Simulation summary

Within r²SCAN, SrZnO2 (strontium zinc oxide) (space group No. 63) (at the lattice parameters of BaZnO2) (remark: without LO-TO splitting) is found to have a maximum zone-center phonon frequency (no LO-TO splitting) of 589 1/cm. intermetallic Hf3V2In (space group No. 65) was studied in MACE-MPA-0 (machine-learned potential) (remark: without LO-TO splitting), where its maximum zone-center phonon frequency (no LO-TO splitting) equals 141 1/cm. RuSbTe (space group No. 31) was studied in r²SCAN (remark: has imaginary modes; without LO-TO splitting), where its maximum zone-center phonon frequency (no LO-TO splitting) equals 215 1/cm. Fe3ZnGe2 (iron zinc germanide) (space group No. 191) was studied in PET-OMat-S (machine-learned potential) (remark: without LO-TO splitting), where its maximum zone-center phonon frequency (no LO-TO splitting) equals 303 1/cm. olivine LiMgPO4 was studied in r²SCAN (remark: without LO-TO splitting), where its maximum zone-center phonon frequency (no LO-TO splitting) equals 1152 1/cm. Within r²SCAN+rVV10, Zn(NH3)CO3 (space group No. 33) (remark: without LO-TO splitting) is found to have a maximum zone-center phonon frequency (no LO-TO splitting) of 3497 1/cm. intermetallic Ca3Zn2Ga (space group No. 123) was studied in HISS (remark: without LO-TO splitting), where its maximum zone-center phonon frequency (no LO-TO splitting) equals 186 1/cm. Within SOGGA, intermetallic USn (space group No. 166) (remark: without LO-TO splitting) is found to have a maximum zone-center phonon frequency (no LO-TO splitting) of 158 1/cm. TaGe (tantalum germanide) (space group No. 109) (at the lattice parameters of TaP) was studied in SevenNet-l3i5 (machine-learned potential) (remark: without LO-TO splitting), where its maximum zone-center phonon frequency (no LO-TO splitting) equals 291 1/cm. Within r²SCAN, intermetallic NbRh2 (space group No. 63) (remark: without LO-TO splitting) is found to have a maximum zone-center phonon frequency (no LO-TO splitting) of 219 1/cm. TbNi(SO4)(OH)3 (space group P212121) was studied in r²SCAN+U (remark: without LO-TO splitting), where its maximum zone-center phonon frequency (no LO-TO splitting) equals 3800 1/cm. Within PET-OMat-S (machine-learned potential), intermetallic BaAuCu (space group No. 187) (remark: without LO-TO splitting) is found to have a maximum zone-center phonon frequency (no LO-TO splitting) of 135 1/cm. Within SevenNet-0 (machine-learned potential), TiWCN (space group No. 160) (remark: doubtful: it relaxed to a cell whose proportions differ from the given one's by over 8%; without LO-TO splitting) is found to have a maximum zone-center phonon frequency (no LO-TO splitting) of 602 1/cm. Within r²SCAN+U, BaMoF5 (space group C2/c) (remark: without LO-TO splitting) is found to have a maximum zone-center phonon frequency (no LO-TO splitting) of 557 1/cm. Within r²SCAN, AlB2-type ScB2 (space group P6/mmm) (+1.6% biaxial strain in the (0001) plane, other dimensions held) (remark: without LO-TO splitting) is found to have a maximum zone-center phonon frequency (no LO-TO splitting) of 729 1/cm. Within PBEsol, TiCuB (titanium copper boride) (space group No. 63) (remark: without LO-TO splitting) is found to have a maximum zone-center phonon frequency (no LO-TO splitting) of 876 1/cm. Within r²SCAN, LiSrP (space group P63/mmc) (remark: without LO-TO splitting) is found to have a maximum zone-center phonon frequency (no LO-TO splitting) of 409 1/cm. FePO4·2H2O (space group No. 14) was studied in r²SCAN+U (remark: without LO-TO splitting), where its maximum zone-center phonon frequency (no LO-TO splitting) equals 3531 1/cm. Within EAM (force field), intermetallic PdAl (space group No. 59) (at the lattice parameters of NiAl) (remark: doubtful: it relaxed to a cell whose proportions differ from the given one's by over 8%; without LO-TO splitting) is found to have a maximum zone-center phonon frequency (no LO-TO splitting) of 341 1/cm. Sb2Se2Te (space group No. 160) was studied in r²SCAN+rVV10 (remark: without LO-TO splitting), where its maximum zone-center phonon frequency (no LO-TO splitting) equals 194 1/cm. Within SevenNet-l3i5 (machine-learned potential), intermetallic MnCo2Ni (space group No. 119) (remark: without LO-TO splitting) is found to have a maximum zone-center phonon frequency (no LO-TO splitting) of 291 1/cm. Within MACE-MPA-0 (machine-learned potential), intermetallic Ti2NbAl5 (space group No. 47) (remark: without LO-TO splitting) is found to have a maximum zone-center phonon frequency (no LO-TO splitting) of 335 1/cm. Experimentally, unstrained HfS2 (1T, P-3m1) has a highest zone-centre phonon of 340.2 cm⁻¹ (300 K, Raman scattering). Within r²SCAN+D3(BJ), 1T-HfS2 (space group No. 164) (uniaxial strain ε = -4.5% along [11-20]) (remark: without LO-TO splitting) is found to have a maximum zone-center phonon frequency (no LO-TO splitting) of 350 1/cm. Within rVV10, InGaTe3 (indium gallium telluride) (space group No. 36) (uniaxial strain ε = +1.5% along [100]) (remark: without LO-TO splitting) is found to have a maximum zone-center phonon frequency (no LO-TO splitting) of 209 1/cm. Within r²SCAN+U, K2NaNiF6 (potassium sodium nickel fluoride) (space group No. 139) (remark: without LO-TO splitting) is found to have a maximum zone-center phonon frequency (no LO-TO splitting) of 639 1/cm. Within Stillinger-Weber (force field), CdZn2STe2 (space group No. 119) (remark: without LO-TO splitting) is found to have a maximum zone-center phonon frequency (no LO-TO splitting) of 405 1/cm. C12H8FeN10 (space group No. 12) was studied in r²SCAN+rVV10 (remark: without LO-TO splitting), where its maximum zone-center phonon frequency (no LO-TO splitting) equals 3240 1/cm. Within r²SCAN, In4As2NP (space group No. 8) (uniaxial strain ε = +2% along [001]) (remark: without LO-TO splitting) is found to have a maximum zone-center phonon frequency (no LO-TO splitting) of 450 1/cm. Within PBEsol, TaV2C3 (tantalum vanadium carbide) (space group No. 129) (remark: without LO-TO splitting) is found to have a maximum zone-center phonon frequency (no LO-TO splitting) of 730 1/cm. Within r²SCAN+rVV10, LiC3O3N3H3Cl (space group No. 160) (remark: without LO-TO splitting) is found to have a maximum zone-center phonon frequency (no LO-TO splitting) of 3200 1/cm. L12 NbRu3 (uniaxial strain ε = +1% along [001]) was studied in PBEsol (remark: without LO-TO splitting), where its maximum zone-center phonon frequency (no LO-TO splitting) equals 210 1/cm. ZrPt2Se6 (space group P-3m1) was studied in rVV10 (remark: without LO-TO splitting), where its maximum zone-center phonon frequency (no LO-TO splitting) equals 245 1/cm.